Simulation summary

RPBE gives the (011) surface of orthorhombic V3TaSiTe4 (space group Ama2) (slab: large) an adsorption energy of H by RPBE of 0.75 eV. r²SCAN predicts that tetragonal W4Nb5 (space group I4/mmm) (-1.5% (001) biaxial strain) has a density of states within about 0.2 eV of the Fermi level of 0.750 states/eV per atom, an energy relative to the unstrained cell of 9.272 meV/atom and a mean in-plane stress, positive in tension of -5.512 GPa. r²SCAN+rVV10 predicts that PrOBr(001) [P4/nmm] grown on CrN(100) [Fm-3m] has a work of separation of 0.47 J/m², a shortest distance across of 2.90 Å and an interface dipole of -0.49 eV. r²SCAN+rVV10 with HSE06 band edges predicts that a F dopant on a Se site in tetragonal ZnCd2MgSe4 (space group I-4) (Δμ at the growth limit of lowest defect ΔHf) has a formation energy with Fermi level at valence band top (charge +1) of 0.52 eV, a formation energy with Fermi level at valence band top (charge 0) of 2.51 eV and a formation energy with Fermi level at valence band top (charge -1) of 4.02 eV. an estimate of the branch point (r²SCAN+rVV10) predicts that tetragonal Cd8Tl5Te5F11 (space group P-4m2) has a height of the branch point above the valence-band top of 0.51 eV. r²SCAN predicts that amorphous Hf7Cu3 (remark: a learned potential made the glass) has a density of 12.6 g/cm³. vdW-DF3-opt2 gives A15 PbNb3 a volume of 19 Å³/atom. As measured, it has a volume of 18.96 Å³/atom (diffraction). r²SCAN+rVV10 gives CuSb2 (space group P-3m1) a plasma frequency of 7.54 eV, a rms Fermi velocity of 10.6 ×10⁵ m/s, a resistivity times mean free path of 9.58 ×10⁻¹⁶ Ω m², a lowest plasma frequency of 6.93 eV, a highest plasma frequency of 7.82 eV and a resistivity times mean free path along best axis of 9.01 ×10⁻¹⁶ Ω m². r²SCAN predicts that NaCrTiS4 (space group Cm) has an energy above hull of 0.0 meV/atom, a cohesive energy of 4.38 eV/atom and a density of 2.92 g/cm³. r²SCAN predicts that Tl4InF5 (space group I4) has a mean Bader charge (Tl) of 0.75 e, a mean Bader charge (In) of 1.08 e and a mean Bader charge (F) of -0.82 e. HSE06 with spin–orbit coupling predicts that conduction electrons in trigonal Zn2CaP2 (space group P-3m1) has a highest power factor over relaxation time (300 K) of 17 ×10¹⁰ W/(m K² s), a highest power factor over relaxation time (600 K) of 48 ×10¹⁰ W/(m K² s) and a highest power factor over relaxation time (900 K) of 85 ×10¹⁰ W/(m K² s). WC gives orthorhombic Co3GeSi (space group Cmcm) (AFM, alternating (100) planes) (remark: doubtful: it includes the strain energy of another functional's geometry) an energy relative to the ferromagnetic start of 12.31 meV per Co atom. r²SCAN+rVV10 gives Pd3Sn(100) [Pm-3m] grown on Al2O3(100) [C2/m] (remark: this method failed a lab check: work of separation) a work of separation of 0.90 J/m². r²SCAN+rVV10 shifted to the HSE06 gap predicts that In2S5 (space group Cc) has a refractive index at 589 nm (perpendicular to the bc plane) of 2.67, a refractive index at 589 nm (along c) of 2.95 and a refractive index at 589 nm (along b) of 2.96. r²SCAN+rVV10 gives europium-151 Mössbauer spectra of triclinic C8H6EuNO8 (space group P-1) an isomer shift against EuF3 (Eu) of 0.8 mm/s. PBE0 gives orthorhombic BaY2O4 (barium yttrium oxide) (space group Pnma) an electronic permittivity of 3.80, a lowest optical vibration at Γ of 55 cm⁻¹ and a highest vibration at Γ, with the longitudinal shift of 590 cm⁻¹. r²SCAN gives monoclinic GaCs2H3P4O14 (space group P21/c) an electron density of states mass of 0.51 m_e, an effective density of conduction states at 300 K of 9.1e+18 per cm³, a distance to the next conduction band of 0.35 eV, a hole mass of 11 m_e, a hole density of states mass of 8.2 m_e and an effective density of valence states at 300 K of 5.9e+20 per cm³. r²SCAN predicts that Nb4Rh5As5 (space group I-4) has a mean Bader charge (Nb) of 1.45 e, a mean Bader charge (Rh) of -0.72 e and a mean Bader charge (As) of -0.44 e. r²SCAN predicts that rhombohedral DyLi3Se3 (space group R-3) has a formation energy of -1.7 eV/atom. r²SCAN+rVV10 predicts that amorphous Zr19Hf14.3O66.7 (remark: a learned potential made the glass; this method failed its lab check; its conductivities tend to be low) has a Allen-Feldman thermal conductivity (100 K) of 0.449 W/(m K), a Allen-Feldman thermal conductivity (150 K) of 0.637 W/(m K), a Allen-Feldman thermal conductivity (200 K) of 0.775 W/(m K), a Allen-Feldman thermal conductivity (250 K) of 0.873 W/(m K), a Allen-Feldman thermal conductivity (400 K) of 1.03 W/(m K) and a Allen-Feldman thermal conductivity (500 K) of 1.08 W/(m K). r²SCAN predicts that triclinic Hf2ON2 (space group P1) has a mean Bader charge (Hf) of 2.51 e, a mean Bader charge (O) of -1.42 e and a mean Bader charge (N) of -1.80 e. r²SCAN+U gives tetragonal WAlBa2O6 (space group I4/mmm) a bulk over shear modulus of 1.93, a longitudinal sound speed of 6.21 km/s, a transverse sound speed of 3.44 km/s, a mean sound speed of 3.83 km/s, a Debye temperature of 490 K and a minimum lattice thermal conductivity of 1.3 W/(m K). r²SCAN-L predicts that tetragonal Nb5BaO8 (space group P4/m) has a calculated band gap of 0.0 eV. r²SCAN with the coupling to phonons predicts that trigonal La4Si2I3 (space group P-3m1) has a Sommerfeld coefficient γ in r2SCAN of 9.74 mJ/(mol K²). r²SCAN with spin–orbit coupling predicts that Al4SiC4 (space group P63mc) has a valence spin splitting of 0.00 meV and a conduction spin splitting of 0.00 meV. r²SCAN predicts that YCu2Au4 (space group I4/mmm) has a unscreened plasma energy of free electrons of 4.97 eV, a least unscreened plasma energy over polarisations of 4.79 eV, a plasmonic quality −ε1/ε2 at 633 nm of 0.68, a sunlight absorbed by an opaque piece of 32 %, a daylight through a 10 nm film of 30 % and a width of hyperbolic range of 0.00 eV. r²SCAN gives CsCd(SCN)3 (space group P21/c) an energy above hull of 199 meV/atom, a cohesive energy of 4.53 eV/atom and a density of 2.81 g/cm³. r²SCAN gives rhombohedral Zn17Nd2 (space group R-3m) a wavelength (dip in reflectance) of 560 nm and a reflectance (dip in reflectance) of 59 %. r²SCAN predicts that CaYAg (space group I4mm) has a mean Bader charge (Ca) of 1.22 e, a mean Bader charge (Y) of 0.72 e and a mean Bader charge (Ag) of -1.94 e. r²SCAN with spin–orbit coupling gives holes in the valence band of monoclinic Ga5AuTe8 (space group C2) (remark: The undoped crystal's own electrons and holes change the coefficient by 10 μV/K or more up to 10¹⁸ per cm³ at 300 K, up to 10¹⁹ at 600 K and up to 10²⁰ at 900 K, and the second set's often at heavier doping and lower temperature too. Those values, of which some even have their sign reversed, hang on the gap, and on giving electrons and holes the same relaxation time. r2SCAN usually makes a gap too narrow. HSE06 gives these bands a gap of 0.44 eV) a highest power factor over relaxation time (300 K) of 7.2 ×10¹⁰ W/(m K² s), a highest power factor over relaxation time (600 K) of 19 ×10¹⁰ W/(m K² s) and a highest power factor over relaxation time (900 K) of 26 ×10¹⁰ W/(m K² s). r²SCAN gives tetragonal CoMn2CrN (space group P4/mmm) a volume of 12 Å³/atom. r²SCAN+rVV10 predicts that triclinic NpSe4Cl6 (space group P-1) has a formation energy of -1.1 eV/atom.